DFT results

| crystal | space group | case | functional | remark | result | measured |
|---|---|---|---|---|---|---|
| Y6In2GaP3 | C2/m | -0.5% biaxial strain in the (010) plane | DFT (PBEsol) | - | DOS within ~0.4 eV of EF 0.493 states/eV per atom; energy difference ΔE with respect to the unstrained lattice 0.463 meV atom⁻¹; average in-plane stress (tensile positive) -0.651 GPa | - |
| MgNbFeCo | P4/mmm | 2 + 2 superlattice | DFT (r2SCAN) | - | DOS within ~0.4 eV of EF 0.462 states/eV per atom; shear modulus (VRH average) 98.59 GPa; VRH-averaged elastic modulus E 249.7 GPa; Voigt-Reuss-Hill Poisson ratio ν_VRH 0.266; longitudinal sound velocity vl (polycrystalline) 6.555 km/s; S-wave velocity of the polycrystalline material 3.700 km/s | - |
| Sc3Cu2Al | P4/mmm | - | r2SCAN+SOC | - | DOS within ~0.4 eV of EF 0.627 states/eV per atom | - |
| KMnC3N3 | Fm-3m | - | MN15-L | - | DOS within ~0.4 eV of EF 0.213 states/eV per atom; DOS spin polarization near EF -99.95 %; largest local magnetic moment (spin contribution) 1.774 Bohr magnetons | - |
| Al5Ge | Cmmm | neutral Ge on the Al site (site 3 of 3), 36-atom cell | DFT-LDA | - | DOS within ~0.4 eV of EF 0.404 states/eV per atom | - |
| Nb3N | Pnma | Zr on the Nb site (14-fold site), 1 in 24 | N12 | - | DOS within ~0.4 eV of EF 0.580 states/eV per atom | - |
| MnCoN2 | P-4m2 | 1 + 1 superlattice | DFT (r2SCAN) | - | DOS within ~0.4 eV of EF 0.733 states/eV per atom | - |
| Mn2Cu5Ni5 | Pmm2 | 1 + 1 superlattice | hybrid DFT (HSE06) | not the ground state | DOS within ~0.4 eV of EF 0.311 states/eV per atom; DOS spin polarization near EF -28.00 %; largest local magnetic moment (spin contribution) 4.173 Bohr magnetons | - |
| NbRhCo4 | F-43m | - | HISS | - | DOS within ~0.4 eV of EF 0.485 states/eV per atom; DOS spin polarization near EF -21.96 %; largest local magnetic moment (spin contribution) 2.082 Bohr magnetons | - |
| AlGa3Sn4S4 | Pm | at 1.5 GPa | rVV10 | doubtful: the cells may differ in a second way, such as a distortion that only some of them made, so their differences needn't come from the stated change | DOS within ~0.4 eV of EF 0.331 states/eV per atom | - |
| β′-AgCd | - | Li on the Ag site, 12.5% Li | DFT (r2SCAN) | - | DOS within ~0.4 eV of EF 0.242 states/eV per atom | - |
| CaRh4P3 | P4/mmm | - | AM05 | - | DOS within ~0.4 eV of EF 0.379 states/eV per atom | - |
| Sc2Rh5ZnB2 | P4/mbm | neutral Rh-on-Zn antisite, 40-atom cell | hybrid DFT (HSE06) | - | DOS within ~0.4 eV of EF 0.330 states/eV per atom | - |
| Au3InBi2 | C2/m | Mg substituting for In, 1 in 6 | DFT (r2SCAN) | doubtful | DOS within ~0.4 eV of EF 0.319 states/eV per atom | - |
| PtBi2 (platinum dibismuthide) | P-3m1 | Sb on the Bi site, 16.7% Sb | MN12-SX | - | DOS within ~0.4 eV of EF 0.463 states/eV per atom | - |
| Ba6RhPd2Au | R3 | neutral interstitial N, 30-atom cell | rev-vdW-DF2 | - | DOS within ~0.4 eV of EF 0.561 states/eV per atom | - |
| Ti2ZrMoS8 | P2/m | -2.25% uniaxial strain along [100] | DFT-LDA | - | DOS within ~0.4 eV of EF 0.446 states/eV per atom; largest local magnetic moment (spin contribution) 0.001 Bohr magnetons | - |
| LuAg2In | I4/mmm | - | HISS | - | DOS within ~0.4 eV of EF 0.257 states/eV per atom | - |
| Ba3Pt7Sn2 | C2/m | neutral missing Pt atom (6-fold site), 36-atom cell | WC | - | DOS within ~0.4 eV of EF 0.434 states/eV per atom | - |
| Mo4N3 | Imm2 | - | DFT-LDA | - | DOS within ~0.4 eV of EF 0.451 states/eV per atom | - |
| Ir2Rh9Pt | P4/mmm | neutral interstitial H, 48-atom cell | BLYP | doubtful: the result may have an error that comes from the set-up or the analysis | DOS within ~0.4 eV of EF 1.320 states/eV per atom | - |
| NbMo8 | I4/mmm | - | hybrid DFT (HSE06) | - | DOS within ~0.4 eV of EF 0.414 states/eV per atom | - |
| TiAl3 | I4/mmm | - | rSCAN | - | DOS within ~0.4 eV of EF 0.360 states/eV per atom | - |
| D03 triiron silicide | - | spins ferromagnetic | DFT (PBEsol) | - | DOS within ~0.4 eV of EF 0.921 states/eV per atom; DOS spin polarization near EF 15.95 %; largest local magnetic moment (spin contribution) 2.468 Bohr magnetons | Fe3Si (Fm-3m): ordered moment 2.4 μB (for Fe) |
| Mg3IrZn8 | P3m1 | neutral Zn on the Mg site (next to 3 Ir, 1 Mg and 12 Zn), 36-atom cell | r2SCAN+SOC | - | DOS within ~0.4 eV of EF 0.252 states/eV per atom | - |
| Ti2MoC2Si | P-6m2 | neutral missing Ti atom (3-fold site), 48-atom cell | DFT (r2SCAN) | - | DOS within ~0.4 eV of EF 0.386 states/eV per atom | - |
| LaPt5 | R3m | - | DFT (PBEsol) | - | DOS within ~0.4 eV of EF 0.962 states/eV per atom | - |
| TiMoGe4 | C2/m | vanadium on the Ti site, 1 in 6 | DFT (PBEsol) | - | DOS within ~0.4 eV of EF 0.371 states/eV per atom | - |
| BaMg4In8 | C2/m | neutral native Mg interstitial, 26-atom cell | r2SCAN+SOC | doubtful | DOS within ~0.4 eV of EF 0.363 states/eV per atom | - |
| PtAuCu6 | P4/mmm | Ni on the Pt site, 1 in 4 | r2SCAN+rVV10 | - | DOS within ~0.4 eV of EF 0.286 states/eV per atom | - |
| Zr2Ir2NiCuAl2 | P-4m2 | Hf on the Zr site, 12.5% Hf | DFT (r2SCAN) | - | DOS within ~0.4 eV of EF 0.596 states/eV per atom | - |
| Ti10Sn7 | P-31m | Zr substituting for Ti (14-fold site), 1 in 20 | r2SCAN+SOC | - | DOS within ~0.4 eV of EF 0.814 states/eV per atom | - |